Simulation summary

r2SCAN gives SnW₂O₈ [P2/c] a Sn RMS displacement per axis at 298 K of 0.067 Å, a W RMS displacement per axis at 298 K of 0.064 Å and an O RMS displacement per axis at 298 K of 0.083 Å.

GW (G₀W₀@PBE) predicts that CdZn4SSe4 [R3m] has a calculated electronic band gap of 1.8 eV.

SevenNet-0 (machine-learned potential) predicts that lithium rubidium sulphate [F4̄3m] has an average volume per atom of 17 Å3/atom. Experimentally, RbLiSO4 (P21/c) has a volume of 15.01 Å³/atom (diffraction).

HSE06 predicts that B1 hafnium(IV) carbide (+1.5% uniaxial strain along [110], other dimensions held) has a lowest q = 0 optical phonon frequency ν_opt (minus sign if imaginary) of 395.1 cm-1.

r²SCAN+U predicts that olivine LiNiAsO₄ has an As–O nearest-neighbor distance of 1.67 Å, a Ni–O nearest-neighbor distance of 2.04 Å and a Li–O nearest-neighbor distance of 2.08 Å.

HSE06+D3(BJ) predicts that InSnTe₃ [P3̄1m] has a calculated lowest direct band-gap energy E_dir of 0.880 eV, a Voigt–Reuss–Hill shear modulus of 14.36 GPa, a VRH-averaged elastic modulus E of 37.62 GPa, a stiffness matrix element C11 of 78.14 GPa, a stiffness matrix element C12 of 28.09 GPa and a stiffness matrix element C13 of 15.71 GPa.

SevenNet-0 (machine-learned potential) gives ordered Hg₀.₄Zn₀.₆Se [R3m] a bulk elastic modulus of 49 GPa.

r²SCAN+rVV10 predicts that BaTiO₃(010) (Amm2) covered by NiAl(110) (Pm3̄m) has a shortest interatomic distance across the interface of 1.81 Å and an interfacial dipole energy of 1.25 eV.

r2SCAN predicts that Ca₂CoPt₃Si₄ [P4̄m2] has an electric field gradient (EFG) Vzz at calcium nuclei of 1.11 ×10²¹ V/m², an EFG asymmetry parameter η at the Ca site of 0.01, an absolute value of eQV_zz/h at the calcium nucleus of 1.09 MHz, a highest-frequency Ca NQR line of 0.234 MHz, an electric field gradient (EFG) Vzz at cobalt nuclei of -3.28 ×10²¹ V/m² and an EFG asymmetry parameter η at the Co site of 0.00.

r²SCAN+rVV10 gives the 121Sb Mössbauer parameters of BaLaAg₂Sb₂ [P3̄m1] a Sb Mössbauer isomer shift with respect to InSb of 1.55 mm/s, an electric quadrupole interaction parameter eQV_zz for antimony of 5.20 mm/s, an electric field gradient (EFG) Vzz at antimony nuclei of -11.9 ×10²¹ V/m² and an EFG asymmetry parameter η at the Sb site of 0.00.

r2SCAN predicts that Zr₉C₄O₂ [P3̄c1] (remark: the magnetic order is undecided) has a total magnetic moment per atom of 0.1 μ_B/atom.

r²SCAN+U and HSE06 predicts that Ba₂CoO₄ [P2₁/c] has an ωLO,max of 737 cm-1.

r²SCAN+rVV10 predicts that Cu₂O(110) (Pn3̄m) covered by La₂O₂Te(103) (I4/mmm) has a shortest interatomic distance across the interface of 1.82 Å and an interfacial dipole energy of -0.589 eV.

PBEsol+DMFT gives Ti₂NbCu₆Al₃ [P4/mmm] (-0.5% biaxial strain in the (001) plane) a largest persistent d-electron local moment in the paramagnet of 0.439 Bohr magnetons, a largest instantaneous d-electron local moment of 1.758 Bohr magnetons and a quasiparticle mass enhancement factor m*/mb of 1.325.

r2SCAN gives Zr3SnO [Cmcm] a zirconium 4d density of states at the Fermi energy per eV per zirconium atom of 0.79, a tin 5s density of states at the Fermi energy per eV per tin atom of 0.014, a tin 5p density of states at the Fermi energy per eV per tin atom of 0.16 and an oxygen 2p density of states at the Fermi energy per eV per oxygen atom of 0.091.

HSE06+BSE gives LiH2I [P21/m] (-0.75% biaxial strain in the (001) plane) an EB of the lowest-lying direct exciton of 1.128 eV, a lowest optically allowed excitonic transition energy of 4.663 eV and a refractive index at 589 nm including excitonic effects of 2.006.

r2SCAN gives Sr₆Co₄O₁₃ [C2/m] a Weiss temperature of -223 K, a maximum magnon velocity of 19 km s⁻¹ and a slowest spin-wave velocity vsw of 6.4 km s⁻¹.

r²SCAN+rVV10 gives CsRbBeI₄ [P2₁/m] an electric field gradient (EFG) Vzz at cesium nuclei of 2.10 ×10²¹ V/m², an EFG asymmetry parameter η at the Cs site of 0.56, an absolute value of eQV_zz/h at the cesium nucleus of 0.174 MHz, a highest-frequency Cs NQR line of 0.036 MHz, an electric field gradient (EFG) Vzz at rubidium nuclei of 2.10 ×10²¹ V/m² and an EFG asymmetry parameter η at the Rb site of 0.91.

r2SCAN predicts that c-BN(110) covered by Mg₂Au has an areal energy density of the interface of 3.31 J/m^2.

r2SCAN gives SrMg₂Au(001) surface [Cmcm] (Mg-terminated, with SrAu beneath) an azimuthally averaged tensile surface stress of 0.5 N/m.

r2SCAN predicts that Hf5AlRh4 [P4/mmm] (at 3 GPa) has a length of lattice vector a of 3.331 Å, a c-axis lattice parameter of 15.39 Å, a theoretical density of 12.94 g/cm³, a mean distance to the closest neighbouring atom of 2.799 Å, a minimum distance from Al to its nearest neighbors of 2.858 Å and a longest center-to-vertex distance in the Al coordination polyhedron of 3.331 Å.

PBEsol predicts that Ru₂NiAl₂ [I4mm] (-2.4% uniaxial strain along [001]) has a density of states within about 0.2 eV of the Fermi energy of 1.087 states/eV per atom, an E_strained − E_unstrained of 4.008 meV atom⁻¹ and a σ (uniaxial, tension positive) of -4.204 GPa.

r2SCAN gives GeSi₆₄ [P4̄3m] a density of states at the Fermi energy of 0.25 per eV per atom.

r²SCAN+rVV10 with HSE06 band edges gives sulfur on the cadmium site in ordered CdSe₀.₇₅S₀.₂₅ [Pmn2₁] (site 2a at 0 0.83 0.48, in the growth that favours it most) (remark: further charges may be stable) a defect formation energy of the +2 charge state for EF at the valence band edge of 1.55 eV, a defect formation energy of the +1 charge state for EF at the valence band edge of 1.65 eV, a defect formation energy of the 0 charge state for EF at the valence band edge of 2.15 eV, a defect formation energy of the -1 charge state for EF at the valence band edge of 3.67 eV and a defect formation energy of the -2 charge state for EF at the valence band edge of 4.99 eV.

r²SCAN+rVV10 gives the (112) surface of Ag2NOF7 [C2] an E_surf of 0.2 J/m^2.

r²SCAN+rVV10 predicts that the MoₓW₁₋ₓSe₂ (x = 0.25)/PtTe₂ vdW heterojunction has a binding energy per unit area of 15.8 meV Å⁻², a separation between the two sheets of 3.65 Å and an interface dipole potential step of -0.0285 eV.

r2SCAN gives CuInGa₃ [P2₁/m] a per-atom electron population of the occupied Cu(3d) states of 9.7, an EF-referenced center of mass of the occupied Cu 3d partial DOS of -3.91 eV, a per-atom electron population of the occupied In(5s) states of 1.2, an EF-referenced center of mass of the occupied In 5s partial DOS of -4.65 eV, a per-atom electron population of the occupied In(5p) states of 1.7 and an EF-referenced center of mass of the occupied In 5p partial DOS of -4.15 eV.

r2SCAN predicts that Co5Al6 [Immm] has a Co–Al nearest-neighbor distance of 2.43 Å.

r²SCAN+rVV10 gives Am₂Bi [I4/mmm] an americium 6d density of states at the Fermi energy per eV per americium atom of 0.43, an americium 5f density of states at the Fermi energy per eV per americium atom of 0.29, a bismuth 6s density of states at the Fermi energy per eV per bismuth atom of 0.009 and a bismuth 6p density of states at the Fermi energy per eV per bismuth atom of 0.096.

r2SCAN gives CaYMgZn [P4mm] a L* value of 77, an a* (CIELAB colour) of 0.00, a CIELAB b* of 1 and a chroma C* of 1.

r2SCAN gives NiIrF6 [R-3] a calculated minimum direct band gap of 0.54 eV.

r2SCAN gives Pd2Si [P-62m] a bulk resistivity times mean free path along the axis where the product is largest of 22.0 ×10⁻¹⁶ Ω m².